Laboratory data

formula	volume of the unit cell (lab-measured) [Å³]
K2MoCl6 (Fm-3m, 36 atoms per cell, powder)	955.7